First-principles data

Formula  Symmetry  Case  expt.  Theory  Remark  Result
Tl3In5Se8  P422  -  -  r2SCAN+rVV10  -  total magnetic moment per atom 0.0 μ_B/atom
ordered Ta₀.₅Nb₀.₅N  P6̄, hexagonal  (0001)-plane biaxial strain: -1%  -  MACE-MPA-0 (machine-learned potential)  -  E_strained − E_unstrained 3.966 meV per atom; mean in-plane normal stress in the tension-positive convention -5.700 GPa
TaRhCo₂  P4/mmm, tetragonal  -  -  optB88-vdW  -  ΔHf -0.4 eV atom⁻¹
LiCu4BiO4  C2  -0.5% biaxial strain in the (001) plane  -  PBEsol  -  cell parameter a 7.815 Å; cell parameter along the b axis 7.957 Å; lattice parameter c 5.556 Å; calculated density 6.753 g cm⁻³; ⟨dNN⟩ 1.883 Å; shortest Li–neighbor distance in the first coordination shell 1.958 Å
LiIn2PS2  P-4m2  -  -  r2SCAN+rVV10 with independent particles and r2SCAN+rVV10's gap  -  ion-clamped dielectric constant within the independent-particle approximation (IPA) 6.65; polarization anisotropy of the absorption onset 0.34 eV
anticotunnite sodium sulfide  -  temperature: 300  -  Boltzmann equation in PET-MAD (on a structure that the potential relaxed and DFT didn't)  -  phonon MFP at 50% of cumulative κL at 300 K from the Boltzmann transport equation with an MLIP 2.9 nm
Ba(OH)₂·H₂O  Cm, monoclinic  -  -  r2SCAN  -  total magnetic moment per atom 0.0 μ_B/atom
In₃Sn  I4/mmm, tetragonal  -  -  r2SCAN  -  calculated density 7.215 g cm⁻³; ⟨dNN⟩ 3.305 Å; cell parameter a 4.674 Å; lattice parameter c 9.759 Å; mean In–neighbor distance (12 nearest neighbors) 3.354 Å; mean Sn–neighbor distance (12 nearest neighbors) 3.354 Å
PdTe2  P-3m1  +0.8% biaxial strain in the (0001) plane  unstrained PdTe2 (CdI2-type trigonal, P-3m1): resistivity = 36.8 μΩ cm (single crystal, in the basal plane, 300 K, four-probe resistivity); unstrained PdTe2 (P-3m1): resistivity = 23 μΩ cm (single crystal, 295 K, electrical transport), electron–phonon coupling constant = 0.59 (polycrystal, by McMillan's formula, McMillan formula with mu* = 0.13)  PBEsol  -  lowest optical-branch frequency at the BZ center (negative for an imaginary mode) 72.39 cm-1; phonon-limited basal-plane resistivity at 300 K 16.99 μΩ cm; phonon-induced electrical resistivity in the c direction at 300 K 21.18 μΩ cm; electron-phonon coupling strength λ 0.517; mean free path le of conduction electrons at 300 K 8.006 nm
L10 CoNi  -  -  -  PBE  -  calculated energy gap 0.0 eV
MgCo₆P₄  P6̄m2, hexagonal  -  volume = 11.62 Å³/atom (diffraction)  r2SCAN  -  volume per atom 11 Å³ per atom
marcasite-type ruthenium diarsenide  Pnnm, orthorhombic  (100)-plane biaxial strain: -0.75%  unstrained RuAs2 (Pnnm): optical gap = 0.8 eV (powder, 295 K, approximate, diffuse reflectance)  GW (G0W0@PBEsol)  -  calculated energy gap 0.8 eV
Ta₂Mo  P3̄m1, trigonal  -  -  r2SCAN  -  total magnetic moment per atom 0.0 μ_B/atom
UMn₄P₂  P4₂/mnm, tetragonal  -  -  PBE  -  calculated density 9.36 g cm⁻³; energy relative to the most stable decomposition products -26 meV per atom; energy of cohesion 4.72 eV atom⁻¹; N(EF) 1.39 per eV per atom
ilmenite-type sodium bismuthate  -  -  -  r2SCAN  -  total magnetic moment per atom 0.0 μ_B/atom
KCuZrTe₃  Cmcm, orthorhombic  -  -  r2SCAN+rVV10  -  total magnetic moment per atom 0.0 μ_B/atom
B₆N₅P  R3, rhombohedral  -3.6% (0001) biaxial strain, out-of-plane dimension fixed  -  PBEsol  -  static εr 8
Cu2BeI4  I-42m  -  -  r2SCAN  -  high-frequency dielectric constant 4.92
fcc tin  -  -  -  PBEsol  -  electronic density of states near the Fermi level (within about 0.2 eV) 0.530 states/eV per atom; average electron speed at the Fermi level 15.04 10⁵ m/s; directionally averaged bare plasma frequency 11.15 eV; mean ρ0 × λ over crystal directions 6.208 10⁻¹⁶ Ω m²; total energy relative to the beta-tin structure 33.82 meV per atom
AlBN₂  P3m1, trigonal  uniaxial strain ε = -2.25% along [11̄00]  -  PBE  -  volume per atom 8 Å³ per atom
beryllium-doped BAs containing 15 mol% BP, with a dopant concentration of 10^18.82 cm⁻³, grown at 900 °C and anion share 0.33  -  -  -  VASP (PBEsol)  in holes, at the solubility limit  common logarithm of the doping limit per cubic centimetre 19.80
diamond-cubic Ge  Fd-3m  -0.75% biaxial strain in the (001) plane  -  PBEsol  doubtful  electronic density of states near the Fermi level (within about 0.2 eV) 0.017 states/eV per atom
SrAu₂Ge₂  I4/mmm, tetragonal  -  -  PBEsol with the coupling to phonons  -  γ 6.28 mJ/(mol K²)
Cs2Cr2Cl5F  Cc  -  -  r2SCAN+U  -  maximum local magnetic moment 3.10 Bohr magnetons; volume magnetization μ0M 0.00 T; ferromagnetic stabilization energy relative to the lowest competing magnetic order -10 meV per magnetic atom
WC-type hafnium monosulfide  P6̄m2, hexagonal  -  -  PET-OMAD-S (machine-learned potential)  -  Voigt–Reuss–Hill shear modulus 105.9 GPa; Hill Young's modulus EH 259.6 GPa; C11 256.9 GPa; C12 89.35 GPa; C13 103.8 GPa; C33 322.6 GPa
SnGeSi₄  I4̄m2, tetragonal  -  -  GFN1-xTB (tight binding)  -  C44 36.49 GPa; Voigt-Reuss-Hill Poisson ratio ν_VRH 0.320; hardness (Vickers, empirical estimate) 4.861 GPa; vL (polycrystal) 5.862 km/s; shear sound speed (polycrystalline) 3.018 km/s; θD from elastic constants 349.9 K
Mg₂SnS₄  I4̄2m, tetragonal  -  Mg2SnS4 (orthorhombic, Pnma): band gap = 2.05 eV (approximate)  r2SCAN  -  calculated energy gap 3.0 eV
ordered Mg₀.₇₅Zn₀.₂₅O  I4/mmm, tetragonal  (001)-plane biaxial strain: +2.4%  -  PBE0@PBE  -  calculated energy gap 5.1 eV
ScZnGa  P63mc  -  -  r2SCAN  -  volume per atom 17 Å³ per atom
lithium calcium silicate  I4̄2m, tetragonal  -  -  QSGW with the vertex  -  bandgap Eg (QSGW + vertex) 9.13 eV; vertex-corrected QSGW direct band gap 9.62 eV
GaB2N2P  I-4m2  on the lattice of AlB2N2P  -  PBEsol  -  calculated lowest direct band-gap energy E_dir 0.823 eV
IrAu₃Zn₄  R3, rhombohedral  -  -  r2SCAN  -  total magnetic moment per atom 0.0 μ_B/atom